Compound & Symmetry & System & Functional & Result & experimental value \\
\hline
SrMn$_2$P$_2$O$_8$ & #2 & - & harmonic phonons (r2SCAN+U, with PBEsol+U's Born charges) & upper limit over lower limit of the lowest-frequency gap in the r2SCAN+U phonon spectrum (set to 1 without a gap) 1.17; r2SCAN+U ZPE 81.6 meV atom⁻¹; vibrational entropy at 298 K (r2SCAN+U) 256 J/(mol K); phonon heat capacity at 298 K in the harmonic approximation (r2SCAN+U) 225 J/(mol K) & - \\
PtTe$_2$ & #205 & - & PET-OMAD-S (machine-learned potential) & lowest zone-center optical phonon frequency (negative if imaginary) 40.38 1/cm; mean linear expansion coefficient α at 300 K 9.342 ppm/K; macroscopic Grüneisen parameter at 300 K 1.625; Cp (300 K) 74.10 J/(mol K); absolute entropy at 298.15 K 138.51 J/(mol K) & PtTe2 (Cd(OH)2 type, P-3m1): linear thermal expansion coefficient = 5.8 10⁻⁶/K (powder, along a, 293 to 1143 K, high-temperature X-ray diffraction); PtTe2 (P-3m1): heat capacity = 75.51 J/(mol K) (301 K), standard entropy = 28.92 cal/(mol K) (298 K) \\
VSnS4 & Imma & (110) surface, 9.8 Å film & PBEsol+DMFT & Sommerfeld coefficient γ 28.932 mJ/(mol K²) & - \\
CuNaSbTe$_3$ & #11 & - & r2SCAN+rVV10 & E$_{hull}$ 46 meV atom⁻¹; energy of cohesion 2.93 eV/atom; DOS at the Fermi level 0.40 per eV per atom; γ$_{bare}$ 5.64 mJ/(mol K²); mass per unit volume 5.68 g cm⁻³; formation enthalpy with spin-orbit coupling -0.329 eV/atom & - \\
Ca2RuSn3 & P63/mmc & - & r2SCAN & E$_{hull}$ 71 meV atom⁻¹; energy of cohesion 3.85 eV/atom; DOS at the Fermi level 0.14 per eV per atom; γ$_{bare}$ 2.04 mJ/(mol K²); mass per unit volume 6.38 g cm⁻³; formation enthalpy with spin-orbit coupling -0.476 eV/atom & - \\
VCo2Ga & Fm-3m & (110) surface, 8.0 Å film & PBEsol+DMFT & Sommerfeld coefficient γ 17.160 mJ/(mol K²) & - \\
Ga$_3$ZnCu$_4$Ca$_2$ & #115 & - & r2SCAN & E$_{hull}$ 35 meV atom⁻¹; energy of cohesion 3.27 eV/atom; DOS at the Fermi level 0.45 per eV per atom; γ$_{bare}$ 10.7 mJ/(mol K²); mass per unit volume 5.80 g cm⁻³ & - \\
C14H16N14Zn & C2/m & - & r2SCAN+rVV10 & 50 K vibrational entropy 58 J/(mol K); 100 K vibrational entropy 166 J/(mol K); 200 K vibrational entropy 342 J/(mol K); 298 K vibrational entropy 490 J/(mol K); 600 K vibrational entropy 886 J/(mol K); 1000 K vibrational entropy 1296 J/(mol K) & - \\
BeZrTe & Cmmm & - & r2SCAN+rVV10 & E$_{hull}$ 37 meV atom⁻¹; energy of cohesion 4.86 eV/atom; DOS at the Fermi level 0.26 per eV per atom; γ$_{bare}$ 1.83 mJ/(mol K²); mass per unit volume 5.65 g cm⁻³; formation enthalpy with spin-orbit coupling -0.729 eV/atom & - \\
TaFe2 & P63/mmc & - & r2SCAN & E$_{hull}$ 0.0 meV atom⁻¹; energy of cohesion 5.85 eV/atom; DOS at the Fermi level 0.84 per eV per atom; γ$_{bare}$ 5.97 mJ/(mol K²); mass per unit volume 12 g cm⁻³; formation enthalpy with spin-orbit coupling -0.088 eV/atom & formation enthalpy = -13.8 kcal/mol (298 K) \\
YB$_2$C$_2$ & #127 & - & PBEsol with the coupling to phonons & Sommerfeld constant γ 2.98 mJ/(mol K²) & Sommerfeld coefficient = 3.15 mJ/(mol K²) (below 1.6 K, by heat capacity, on a textured polycrystal) \\
Rh$_3$RuLa$_8$ & #21 & - & r2SCAN & E$_{hull}$ 32 meV atom⁻¹; energy of cohesion 5.01 eV/atom; DOS at the Fermi level 0.82 per eV per atom; γ$_{bare}$ 23.3 mJ/(mol K²); mass per unit volume 6.36 g cm⁻³ & - \\